DFT results

Q: What does DFT-LDA give for B3 BeTe (P = 2 GPa)?
A: The α$_{V}$/3 (300 K) is 5.966 10⁻⁶/K, the thermodynamic Grüneisen parameter γ$_{th}$ at 300 K is 0.813, the Cp (300 K) is 40.22 J/(mol K) and the entropy at 298.15 K is 50.78 J/(mol K).
In experiments on BeTe (F-43m) at ambient pressure, the linear thermal expansion coefficient is 7.66 10⁻⁶/K (300 K, handbook value).

Q: What does DFT (PBEsol) give for ordered Si$_{0.5}$Ge$_{0.5}$O$_{2}$ in I4$_{1}$md?
A: The α$_{V}$/3 (300 K) is 5.183 10⁻⁶/K, the thermodynamic Grüneisen parameter γ$_{th}$ at 300 K is 1.276, the Cp (300 K) is 47.79 J/(mol K) and the entropy at 298.15 K is 33.66 J/(mol K).

Task: estimate the PET-OMAD-S (machine-learned potential) result for SrCa3Te4 in Pm-3m.
Answer: α$_{V}$/3 (300 K) 20.74 10⁻⁶/K, thermodynamic Grüneisen parameter γ$_{th}$ at 300 K 1.760, Cp (300 K) 200.16 J/(mol K) and entropy at 298.15 K 335.76 J/(mol K)

Q: What does PET-OMAD-S (machine-learned potential) give for NbW in Pm$\bar{3}$m?
A: The α$_{V}$/3 (300 K) is 6.362 10⁻⁶/K, the thermodynamic Grüneisen parameter γ$_{th}$ at 300 K is 1.742, the Cp (300 K) is 47.70 J/(mol K) and the entropy at 298.15 K is 66.86 J/(mol K).

Task: estimate the DFT-LDA result for face-centered cubic Al (P = 12 GPa).
Answer: α$_{V}$/3 (300 K) 11.29 10⁻⁶/K, thermodynamic Grüneisen parameter γ$_{th}$ at 300 K 1.778, Cp (300 K) 22.34 J/(mol K) and entropy at 298.15 K 22.12 J/(mol K)
Measurements on Al (Fm-3m) at ambient pressure find a standard entropy of 28.3 J/(mol K) (298.15 K, evaluated compilation). Measurements on Al (close-packed, Fm-3m) at ambient pressure find a Grüneisen parameter of 2.1. Measurements on Al (face-centered cubic, Fm-3m) at ambient pressure find a linear thermal expansion coefficient of 23.9 10⁻⁶/K. Measurements on Al (fcc, Fm-3m) at ambient pressure find a heat capacity of 24.2 J/(mol K) (273 to 373 K).

Task: estimate the DFT (PBE) result for bcc W.
Answer: α$_{V}$/3 (300 K) 4.614 10⁻⁶/K, thermodynamic Grüneisen parameter γ$_{th}$ at 300 K 1.721, Cp (300 K) 24.25 J/(mol K) and entropy at 298.15 K 33.49 J/(mol K)
In the lab, it shows a linear thermal expansion coefficient of 4.44 10⁻⁶/K (bcc, 273 to 373 K), a Grüneisen parameter of 1.55, a heat capacity of 24.27 J/(mol K) (bcc, 293 K) and a standard entropy of 32.64 J/(mol K) (bcc, 298.15 K).

Q: What does DFT-LDA give for body-centered cubic Na (remark: doubtful)?
A: The α$_{V}$/3 (300 K) is 55.09 10⁻⁶/K, the thermodynamic Grüneisen parameter γ$_{th}$ at 300 K is 1.230, the Cp (300 K) is 26.33 J/(mol K) and the entropy at 298.15 K is 48.09 J/(mol K).
As measured, it has a linear thermal expansion coefficient of 71 10⁻⁶/K (298 K, CRC Handbook value), a Grüneisen parameter of 1.3, a heat capacity of 28.41 J/(mol K) (298 K) and a standard entropy of 51.25 J/(mol K) (Na type (bcc), 298 K).

Q: What does DFT (PBEsol) give for ZrTaC$_{2}$ in P4/mmm?
A: The α$_{V}$/3 (300 K) is 5.612 10⁻⁶/K, the thermodynamic Grüneisen parameter γ$_{th}$ at 300 K is 1.840, the Cp (300 K) is 75.40 J/(mol K) and the entropy at 298.15 K is 73.64 J/(mol K).

Task: estimate the PET-OMAD-S (machine-learned potential) result for cadmium dolomite (MgCdC$_{2}$O$_{6}$).
Answer: α$_{V}$/3 (300 K) 9.584 10⁻⁶/K, thermodynamic Grüneisen parameter γ$_{th}$ at 300 K 1.137, Cp (300 K) 159.0 J/(mol K) and entropy at 298.15 K 164.5 J/(mol K)

Q: What does PET-OMAD-S (machine-learned potential) give for TaP in Fdd2?
A: The α$_{V}$/3 (300 K) is 5.857 10⁻⁶/K, the thermodynamic Grüneisen parameter γ$_{th}$ at 300 K is 1.510, the Cp (300 K) is 43.68 J/(mol K) and the entropy at 298.15 K is 50.42 J/(mol K).

Task: estimate the PET-OMAD-S (machine-learned potential) result for diamond cubic Si in Fd$\bar{3}$m (P = 4 GPa).
Answer: α$_{V}$/3 (300 K) 0.683 10⁻⁶/K, thermodynamic Grüneisen parameter γ$_{th}$ at 300 K 0.126, Cp (300 K) 19.73 J/(mol K) and entropy at 298.15 K 20.04 J/(mol K)
Measurements on Si (Fd-3m) at ambient pressure find a linear thermal expansion coefficient of 2.6 10⁻⁶/K (300 K), a Grüneisen parameter of 0.44 (298 K, heat capacity taken from Debye model, expansion and bulk modulus) and a heat capacity of 20 J/(mol K) (300 K). Measurements on Si (diamond, Fd-3m) at ambient pressure find a standard entropy of 18.8 J/(mol K) (298 K).

Task: estimate the PET-OMAD-S (machine-learned potential) result for Y$_{2}$HfB$_{6}$ in R$\bar{3}$m.
Answer: α$_{V}$/3 (300 K) 6.986 10⁻⁶/K, thermodynamic Grüneisen parameter γ$_{th}$ at 300 K 1.451, Cp (300 K) 157.32 J/(mol K) and entropy at 298.15 K 133.11 J/(mol K)

Q: What does PET-OMAD-S (machine-learned potential) give for CsCl-type GaRu?
A: The α$_{V}$/3 (300 K) is 10.53 10⁻⁶/K, the thermodynamic Grüneisen parameter γ$_{th}$ at 300 K is 2.227, the Cp (300 K) is 48.04 J/(mol K) and the entropy at 298.15 K is 65.08 J/(mol K).

Q: What does PET-OMAD-S (machine-learned potential) give for Ba$_{2}$Mg$_{4}$Sb$_{3}$As in Cm?
A: The α$_{V}$/3 (300 K) is 14.09 10⁻⁶/K, the thermodynamic Grüneisen parameter γ$_{th}$ at 300 K is 1.258, the Cp (300 K) is 242.0 J/(mol K) and the entropy at 298.15 K is 386.7 J/(mol K).

Q: What does PET-OMAD-S (machine-learned potential) give for ZrTi$_{2}$B$_{6}$ in R$\bar{3}$m?
A: The α$_{V}$/3 (300 K) is 3.990 10⁻⁶/K, the thermodynamic Grüneisen parameter γ$_{th}$ at 300 K is 0.954, the Cp (300 K) is 139.32 J/(mol K) and the entropy at 298.15 K is 95.85 J/(mol K).

Q: What does DFT (PBEsol) give for rock-salt KBr?
A: The α$_{V}$/3 (300 K) is 39.70 10⁻⁶/K, the thermodynamic Grüneisen parameter γ$_{th}$ at 300 K is 1.601, the Cp (300 K) is 51.86 J/(mol K) and the entropy at 298.15 K is 96.24 J/(mol K).
In the lab, it shows a linear thermal expansion coefficient of 43 10⁻⁶/K (293 to 333 K), a Grüneisen parameter of 1.49 (283 K), a heat capacity of 52.3 J/(mol K) (298 K) and a standard entropy of 95.94 J/(mol K) (single crystal, 298.15 K, adiabatic calorimetry).